Calculated properties

At the DFT (r2SCAN) level, ThCr2Si2-type RbCo2Se2 shows a mean Bader charge (Rb) of 0.79 e, a mean Bader charge (Co) of 0.55 e and a mean Bader charge (Se) of -0.94 e.

At the PET-OMAD-S+D3(BJ) (machine-learned potential) level, Bi7SbSe12 [Pm, no. 6] (remark: without LO-TO splitting) shows a top optical phonon of 193 cm⁻¹.

In the lab, RbAuI3 (C2/m) shows a = 13.447, b = 7.873, c = 8.767 Å (single crystal, 200 K, single-crystal X-ray diffraction, on the paper's own axes). According to BLYP, RbAuI3 [C2/m, no. 12] (remark: it relaxed far from the starting structure) has a lattice constant a of 13.529 Å, a lattice constant b of 8.426 Å, a lattice constant c of 9.935 Å and a cell angle β of 110.08 degrees.

According to r2SCAN+rVV10, P63/mmc RhTe (10-10)/Pm-3m NbIr3 (110) has a work of separation of 3.00 J/m², a shortest distance across of 2.79 Å and a contact potential of 0.18 eV.

According to DFT (r2SCAN), Sr4N2IF [R-3m, no. 166] has a r2SCAN gap without the coupling of 1.99 eV.

At the DFT (r2SCAN) level, Be2GeSiP4 [I-4, no. 82] shows a lowest optical phonon at the zone centre (negative if imaginary) of 168.6 cm⁻¹, a mean lattice thermal conductivity at 300 K of 73.98 W/(m K), a lattice thermal conductivity across the c axis at 300 K of 74.51 W/(m K), a lattice thermal conductivity along the c axis at 300 K of 72.94 W/(m K) and a mean lattice thermal conductivity at 300 K with a single isotope of each element of 83.33 W/(m K).

At the EAM (force field) level, CoPt5 [P-62m, no. 189] shows an elastic constant C44 of 49.17 GPa, a Poisson's ratio (Hill average) of 0.384, a longitudinal speed of sound in a polycrystal of 4.197 km/s, a transverse speed of sound in a polycrystal of 1.820 km/s and an elastic Debye temperature of 251.4 K.

At the DFT (r2SCAN) level, MgAg9Ga2 [P4/mmm] shows a resistivity times mean free path along worst axis of 13.4 ×10⁻¹⁶ Ω m².

At the hybrid DFT (HSE06) level, OsCl4F2 [P-1, no. 2] shows a calculated gap of one spin of 1.65 eV.

At the HSE06+SOC level, holes in LiH2PO2 [C2/m, no. 12] shows a Seebeck coefficient at 600 K (doping 1e+18 per cm³) of 792 μV/K, a Seebeck coefficient at 600 K (doping 1e+19 per cm³) of 594 μV/K, a Seebeck coefficient at 600 K (doping 1e+20 per cm³) of 396 μV/K and a Seebeck coefficient at 600 K (doping 1e+21 per cm³) of 200 μV/K.

At the DFT (r2SCAN) level, the Ge_Ta defect in wolframite-type InTaO4 (1 in 4) shows a substitution energy of 7.39 eV.

At the DFT (r2SCAN) level, LuNbO4 [C2/m, no. 12] shows a gap slope with pressure of 0.5 meV/GPa, a calculated gap slope with log volume of -0.08 eV, a calculated least direct gap slope with log volume of 1.14 eV and a hydrostatic bulk modulus of 155 GPa.

According to DFT (r2SCAN), the (01-11) surface plane of Rb2NbF6 [P-3m1, no. 164] (2 F termination above F) has a calculated gap at face of 0.76 eV.

At the hybrid DFT (HSE06) level, O on S's site next to interstitial H in 2H-WS2 [P63/mmc] shows a transition level above valence band (+1/0) of 1.22 eV and a transition level below conduction band (+1/0) of 0.29 eV.

At the r2SCAN+rVV10 level, Tl3YU2Se6 [C2/m] shows a mean Bader basin volume (Tl) of 31.1 Å³, a mean Bader basin volume (Y) of 15.6 Å³, a mean Bader basin volume (U) of 22.5 Å³ and a mean Bader basin volume (Se) of 33.6 Å³.

At the TPSS level, Ruddlesden-Popper Ba2SnO4 (-1% uniaxial strain along [001]) shows a calculated band gap of 3.07 eV.

At the HSE06+SOC level, the In0.625Ga0.375As/InP interface, pseudomorphic on In0.5Ga0.5As(001) shows an electron barrier from the first layer into the second of 0.375 eV, a hole barrier from the first layer into the second of 0.476 eV, a calculated first layer's gap of 0.542 eV and a calculated second layer's gap of 1.39 eV.

At the DFT (r2SCAN) level, VAl13 [C2/m, no. 12] shows a calculated band gap of 0.00 eV.

According to r2SCAN+rVV10, C15H18ClNO [P-1, no. 2] has an energy above hull of 235 meV/atom, a cohesive energy of 4.71 eV/atom and a density of 1.38 g/cm³.

According to r2SCAN with HSE06 band edges, largely disordered NbY on amorphous HfO2 with 2 O/nm² between them (remark: a learned potential made the glass; doubtful) has a hole barrier of 4.63 eV.

At the r2SCAN+rVV10 level, Sr2ScO3Cl [P-421m, no. 113] shows a shear modulus of 47 GPa and a Young's modulus of 119 GPa.

At the DFT (PBEsol) level, VMo4Si10 [I4/mmm, no. 139] shows a bulk modulus of 212 GPa.

According to DFT (r2SCAN), BaSc2Se4 [P2/m, no. 10] has an energy of formation of -2.08 eV per atom.

According to HSE06+SOC, n-type carriers in Ba2Pb [Pnma, no. 62] has a Seebeck coefficient at 600 K (doping 1e+18 per cm³) of -175 μV/K, a Seebeck coefficient at 600 K (doping 1e+19 per cm³) of -251 μV/K, a Seebeck coefficient at 600 K (doping 1e+20 per cm³) of -124 μV/K and a Seebeck coefficient at 600 K (doping 1e+21 per cm³) of -58 μV/K.